1. B3 Na3 O9 Sm2 (C2): DFT (r2SCAN) ΔEf -2.88 eV per atom
2. cesium tetrafluoroarsenite (P2₁): DFT (r2SCAN) ΔEf -2.58 eV per atom
3. Hg3 I4 Te1 (R3c): DFT (r2SCAN) ΔEf -0.27 eV per atom
4. As1 Nb1 Ti1 Zr1 (Cmcm): DFT (r2SCAN) ΔEf -0.75 eV per atom
5. O1 Sc4 Se5 (C2/m): r²SCAN+rVV10 ΔEf -2.16 eV per atom
6. Mn2ReO7 (R-3m): DFT (r2SCAN) ΔEf -1.85 eV per atom
7. TiCu (R-3m): r²SCAN+rVV10 (remark: doubtful: it includes the strain energy of another functional's geometry) ΔEf 0.16 eV per atom; vs lab value: TiCu (P4/nmm): formation enthalpy -22.25 kJ/mol (calorimetry)
8. Al2 Ge1 (I4/mcm): MACE-MPA-0 (machine-learned potential) ΔEf 0.11 eV per atom
9. Bi2 Hg3 Te6 (P31m): r²SCAN+D4 ΔEf -0.18 eV per atom
10. HfRuPtSi2 (I-4m2): DFT (PBE) ΔEf -0.78 eV per atom
11. C1 Nb1 Si1 (P4/nmm): revPBE ΔEf -0.09 eV per atom
12. TaO2I (Cmcm): DFT (r2SCAN) ΔEf -2.35 eV per atom